DFT results

Calculations on PbBiF7 (P2_1) with DFT-r2SCAN yield a mean Bader charge (Pb) of 2.53 e, a mean Bader charge (Bi) of 2.37 e and a mean Bader charge (F) of -0.70 e.

Calculations on electron transport in chalcopyrite BeGeAs2 with r2SCAN + SOC (remark: The undoped crystal's own electrons and holes change the coefficient by 10 μV/K or more up to 10¹⁸ per cm³ at 900 K, and the second set's often at heavier doping and lower temperature too. Those values hang on the gap, and on giving electrons and holes the same relaxation time. r2SCAN usually makes a gap too narrow. HSE06 gives these bands a gap of 1.19 eV) yield a highest power factor over relaxation time (300 K) of 10 ×10¹⁰ W/(m K² s), a highest power factor over relaxation time (600 K) of 40 ×10¹⁰ W/(m K² s) and a highest power factor over relaxation time (900 K) of 83 ×10¹⁰ W/(m K² s).

With rev-vdW-DF2, we obtain for a neutral Pt vacancy (site 2 of 3) in Ca2Pt4Ga3Al (P-4m2) (30-atom cell) a density of states within about 0.4 eV of the Fermi level of 0.454 states/eV per atom.

Calculations on K2AlF5 (P4/mmm) with DFT-r2SCAN yield a volume of 16.0 Å³ per atom. Measurements on K2AlF5 (P4/mmm) find a volume of 16.45 Å³/atom (diffraction).

Calculations on a statistically disordered mixed crystal of Ag0.367Cu0.633GaO2 (R-3m) with DFT-HSE06 yield a calculated band gap with spin-orbit coupling of 2.20 eV, a least direct gap at the points calculated of 3.52 eV and a calculated gap bowing of 0.48 eV.

Calculations on NaH2As3O9 (P-1) with DFT-r2SCAN yield a bulk modulus of 42 GPa.

Calculations on C6H10Cl6O2 (P21/c) with r2SCAN+rVV10 yield a bulk over shear modulus of 2.14, a longitudinal sound speed of 3.12 km/s, a transverse sound speed of 1.67 km/s, a mean sound speed of 1.87 km/s, a Debye temperature of 238 K and a minimum lattice thermal conductivity of 0.66 W/(m K).

With DFT-PBEsol, we obtain for ordered In0.75Al0.25Sb0.5As0.5 (C2) an elastic Debye temperature of 233.0 K.

With DFT-r2SCAN, we obtain for ScZr2Zn (Immm) a nearest neighbours (Zr–Zn) of 2.82 Å and a nearest neighbours (Sc–Zn) of 2.94 Å.

With r2SCAN+rVV10, we obtain for CsGdSe4 (P4/nbm) an electrons per atom (filled shells, Cs 5p) of 6.0, a band centre from the valence band top (filled shells, Cs 5p) of -9.06 eV, an electrons per atom (filled shells, Gd 5d) of 1.9, an electrons per atom (filled shells, Gd 4f) of 7.1, a band centre from the valence band top (filled shells, Gd 4f) of -5.30 eV and an electrons per atom (filled shells, Se 4p) of 4.5.

With DFT-r2SCAN, we obtain for Ti6Fe7Al17 (Fm-3m) a formation energy of -0.38 eV per atom.

Calculations on Bi on the Se site in YBiSe3 (P2_1/m) (at (0.75, 0.25, -0.02) on a 2e lattice site) with r2SCAN+rVV10 with HSE06 band edges (remark: further charges may be stable) yield a zero phonon line (electron capture at charge 0) of 1.15 eV, a relaxation energy (electron capture at charge 0) of 0.28 eV, a mean phonon energy (electron capture at charge 0) of 16 meV, a lower bound on the Huang Rhys factor (electron capture at charge 0) of 18.2, a classical barrier to nonradiative capture (electron capture at charge 0) of 0.66 eV and an emission peak if radiative (electron capture at charge 0) of 0.86 eV.

With DFT-r2SCAN, we obtain for BaAu2In2 (Pnma) an electrons per atom (filled shells, In 5p) of 2.4 and a band centre from the Fermi level (filled shells, In 5p) of -2.75 eV.

Calculations on C18H10Cl2 (P-1) (at p = 4 GPa) with DD-PBE0 yield a calculated smallest direct gap of 2.012 eV.

Calculations on IrWTe4 (Cm) with r2SCAN+rVV10 yield a formation energy of -0.14 eV per atom.

Calculations on TlCrP2O7 (P2_1/c) with r2SCAN+U yield a rms displacement along one axis at 0 K (Tl) of 0.043 Å, a rms displacement along one axis at 0 K (Cr) of 0.037 Å, a rms displacement along one axis at 0 K (P) of 0.039 Å and a rms displacement along one axis at 0 K (O) of 0.059 Å.

With r2SCAN+rVV10, we obtain for LaAgSe2 (P-42_1m) a mean Bader basin volume (Ag) of 23.2 Å³, a mean Bader basin volume (La) of 21.5 Å³ and a mean Bader basin volume (Se) of 32.6 Å³.

Calculations on CaAg2 (P6/mmm) with DFT-r2SCAN yield a states at the Fermi level of 0.35 per eV per atom.

With DFT-r2SCAN, we obtain for Cu2FeSiSe4 (I-42m) an isochoric specific heat at 298 K of 0.352 J/(g K).

With DFT-r2SCAN, we obtain for MnRhS4 (P2_1/c) a states at the Fermi level per eV per atom of its element (Mn 3d) of 0.070, a states at the Fermi level per eV per atom of its element (Rh 4d) of 0.002 and a states at the Fermi level per eV per atom of its element (S 3p) of 0.004.

Calculations on BeSiSb2 (I-42d) with r2SCAN+rVV10 yield a formation energy of 0.04 eV per atom.

With DFT-r2SCAN, we obtain for ThSi2-type PuSi2 an elastic constant (C11) of 151 GPa, an elastic constant (C12) of 59.6 GPa, an elastic constant (C13) of 67.9 GPa, an elastic constant (C33) of 187 GPa, an elastic constant (C44) of 63.1 GPa and an elastic constant (C66) of 82.0 GPa.

Calculations on Hf2InN (P6_3/mmc) (biaxially strained by +3% in the (11-20) plane) with DFT-PBEsol yield a calculated band gap of 0.00 eV.

With r2SCAN+U, we obtain for U3O8 (Cmmm) a formation energy of -3.37 eV per atom. As measured, U3O8 (orthorhombic, Amm2) has a formation enthalpy of -3537.8 kJ/mol, or -3.3333 eV/atom.

With DFT-r2SCAN, we obtain for CrPd5Cu2 (Pbam) an electrons per atom (filled shells, Cr 3d) of 4.8, a band centre from the Fermi level (filled shells, Cr 3d) of -2.04 eV, an electrons per atom (filled shells, Pd 4d) of 9.4, a band centre from the Fermi level (filled shells, Pd 4d) of -2.84 eV, an electrons per atom (filled shells, Cu 3d) of 9.8 and a band centre from the Fermi level (filled shells, Cu 3d) of -2.28 eV.

Calculations on CsLi2UCl6 (C2/c) with r2SCAN+U yield an energy above hull of 67 meV/atom and a density of 3.10 g/cm³.

Calculations on Ir4Zn3Ga (I4/mmm) with DFT-r2SCAN yield a resistivity times mean free path along worst axis of 9.62 ×10⁻¹⁶ Ω m².

With DFT-r2SCAN, we obtain for Cu2PuO2(PO4)2 (C2/m) a bulk modulus of 78 GPa.

With DFT-r2SCAN, we obtain for the (110) surface of MAB phase Mn2AlB2 (outermost layer Mn, subsurface B) an outer atoms move out from slab middle (Mn) of 0.07 Å.

Calculations on Y2IrB6 (Pbam) with DFT-r2SCAN yield a nearest neighbours (B–B) of 1.74 Å, a nearest neighbours (Ir–B) of 2.35 Å and a nearest neighbours (Y–B) of 2.62 Å.

With r2SCAN with HSE06 band edges, we obtain for interstitial H in ternary skutterudite Ge3Ir2S3 (R-3) (at the chemical potential limit most favorable to the defect) a formation energy with Fermi level in mid gap of 0.98 eV.

Calculations on Hf3Nb3Ir2 (Pmm2) with PET-OMat-S (machine-learned potential) yield a lowest optical phonon at the zone centre (negative if imaginary) of 68.57 cm⁻¹.